At the r2SCAN shifted to the HSE06 gap level, In6Ba8O17 (C2/m) shows a refractive index at long wavelengths of 2.01, an electronic permittivity of 4.03, a refractive index at 589 nm of 2.14, a birefringence at long wavelengths of 0.101, a birefringence at 589 nm of 0.162 and an onset of direct absorption at 1 per μm of 2.24 eV. According to HSE06, ZrSrN2 (R-3m) has a calculated band gap of 1.2 eV. At the r²SCAN level, A15 Nb3Si (Pm-3n) (at 300 K) shows a median free path (heat carriers) of 71 nm, a median speed (heat carriers) of 3.1 km/s and a median lifetime (heat carriers) of 21 ps. According to r²SCAN, Li2AgIn8 (P4/mmm) has an interband ε2 (3 eV) of 6.7 and an interband ε2 (5 eV) of 2.1. According to r²SCAN, PtNiY2Si4 (Amm2) has a shear modulus of 61.6 GPa, a Young's modulus of 160 GPa, a Poisson ratio of 0.30, a density of 6.61 g/cm³, a hydrostatic bulk modulus of 131 GPa and a universal anisotropy index of 0.38. At the r²SCAN level, Ca3OSe2 (C2/c) shows an electrons per atom (filled shells, O 2p) of 5.4, a band centre from the valence band top (filled shells, O 2p) of -1.84 eV, an electrons per atom (filled shells, Se 4p) of 5.4 and a band centre from the valence band top (filled shells, Se 4p) of -1.22 eV. At the r²SCAN level, HfCuSn (P63mc) shows a highest phonon energy of 27 meV. At the r²SCAN level, Tl2Li3 (R-3m) shows an absorption of a small sphere in water (400 to 700 nm) of 14 μm²/μm³ and an absorption of a small sphere in water (700 to 1350 nm) of 5.6 μm²/μm³. At the HSE06 level, Bi2ErLi3 (P-3m1) shows a volume of 22 Å³ per atom. According to r²SCAN, the neutral point defect V_{O} in LuGG (Ia-3d) (oxygen-rich environment) has a defect formation energy of 4.9 eV. At the r²SCAN level, Al2CaAs2 (R-3m) (600 K) shows a lattice thermal conductivity of 6.4 W/(m K), an isotopically pure lattice thermal conductivity of 6.4 W/(m K), a lattice thermal conductivity in 100 nm grains of 4.8 W/(m K), a lattice thermal diffusivity of 3.7 mm²/s, an isochoric heat capacity of 1.74 MJ/(m³ K) and a heat capacity weighted anharmonic linewidth percent of frequency of 1.9. According to r2SCAN with hybrid band edges, amorphous Zn0.8Si0.2O0.87N0.22/GaN (remark: a learned potential made the glass) has a hole barrier of -0.146 eV. At the r²SCAN level, Bi2Hf (Pnnm) shows a density of 12.28 g/cm³, an energy above competing phases of 10 meV/atom, a cohesive energy of 3.81 eV/atom and a states at Fermi level of 0.22 per eV per atom. At the r2SCAN+rVV10 level, SnHfS3 (P21/m) shows an energy above hull of 92 meV/atom, a cohesive energy of 5.09 eV/atom, a density of 5.47 g/cm³ and a formation energy with spin-orbit coupling of -1.206 eV/atom. Measurements on SnHfS3 (orthorhombic, Pnma) find a density of 5.578 g/cm³ (calculated from X-ray cell). At the r²SCAN level, AuLa2 (I4/mcm) shows a net moment of 0.0 μB per atom. According to r²SCAN, AuAgPd4 (P2/c) has a states at the Fermi level of 1.22 per eV per atom. According to r²SCAN, IrBiS (P213) (remark: without LO-TO splitting) has a top optical phonon of 329 cm⁻¹. When IrBiS (P213) is measured, the highest zone-centre phonon is 328.8 cm⁻¹ (single crystal, 295 K, Raman). At the r²SCAN level, Zr2Se (Pnnm) shows an absorption of a small sphere in water (400 to 700 nm) of 15 μm²/μm³ and an absorption of a small sphere in water (700 to 1350 nm) of 4.9 μm²/μm³. According to r²SCAN, YPdPtAu (Pmmm) has a wavelength (dip in reflectance) of 580 nm and a reflectance (dip in reflectance) of 55 %. At the r²SCAN level, CuCoGe (P4/nmm) shows a plasma frequency of 3.27 eV, a rms Fermi velocity of 4.21 ×10⁵ m/s, a resistivity times mean free path of 20.5 ×10⁻¹⁶ Ω m², a lowest plasma frequency of 2.41 eV, a highest plasma frequency of 3.62 eV and a resistivity times mean free path along best axis of 17.7 ×10⁻¹⁶ Ω m². According to r²SCAN, Ga2Ti6C (Fm-3m) has a log moment slope with log volume of 5.82 and a hydrostatic bulk modulus of 131 GPa. At the r2SCAN+rVV10 level, the zinc-blende cadmium(II) telluride(100) surface (terminated by half a plane of Cd, with Te beneath, from the bulk band edges) shows a surface electron affinity of 4.2 eV. In the lab, CdTe (cubic, F-43m) shows a surface electron affinity of 4.28 eV. According to r²SCAN, SnAg2SiS4 (Pmn21) has a strongest infrared line of 504 cm-1, a strongest infrared line's intensity of 1282 km/mol, a total infrared intensity of 3755 km/mol and a highest polar longitudinal frequency of 547 cm-1. At the r²SCAN level, GaAuCu (Ama2) shows a unscreened plasma energy of free electrons of 7.33 eV, a least unscreened plasma energy over polarisations of 7.04 eV, a lowest plasmon of 12.69 eV, a plasmonic quality −ε1/ε2 at 633 nm of 0.83, a sunlight absorbed by an opaque piece of 28 % and a daylight through a 10 nm film of 25 %. According to r²SCAN, Pd2Ba2SiGe5 (Amm2) (+2.4% [010]/[100] shear strain) has a lowest optical phonon at the zone centre (negative if imaginary) of 79.81 cm⁻¹. At the r²SCAN level, silver indium tungsten oxide (P2/c) shows an energy above hull of 0.0 meV/atom, a cohesive energy of 5.64 eV/atom, a density of 7.89 g/cm³ and a formation energy with spin-orbit coupling of -1.969 eV/atom. According to r2SCAN with HSE06 band edges, the point defect F_{O} in WBa2O3F4 (Cc) (4a (0.06, 0.41, 0.18)) has a zero phonon line (hole capture at charge 0) of 3.89 eV, a relaxation energy (hole capture at charge 0) of 1.12 eV, a mean phonon energy (hole capture at charge 0) of 85 meV, a lower bound on the Huang Rhys factor (hole capture at charge 0) of 13.2, a classical barrier to nonradiative capture (hole capture at charge 0) of 1.71 eV and an emission peak if radiative (hole capture at charge 0) of 2.77 eV. At the PBEsol level, TaNb6WC4 (P3m1) (at 8 GPa) shows a volume of 13 Å³ per atom. According to r²SCAN, beta-potassium silyl has a bulk modulus of 14 GPa. At the PET-MAD-S 1.6 (machine-learned potential) level, Cu2YLaGe2 (P-3m1) shows a lowest optical phonon at the zone centre (negative if imaginary) of 82.24 cm⁻¹. According to r²SCAN, Pt2VNb5 (P-4m2) has a nearest neighbours (Nb–V) of 2.55 Å, a nearest neighbours (Nb–Nb) of 2.56 Å and a nearest neighbours (Nb–Pt) of 2.83 Å. According to r2SCAN+rVV10, MoTeSe (Pnma) has a calculated band gap of 1.1 eV.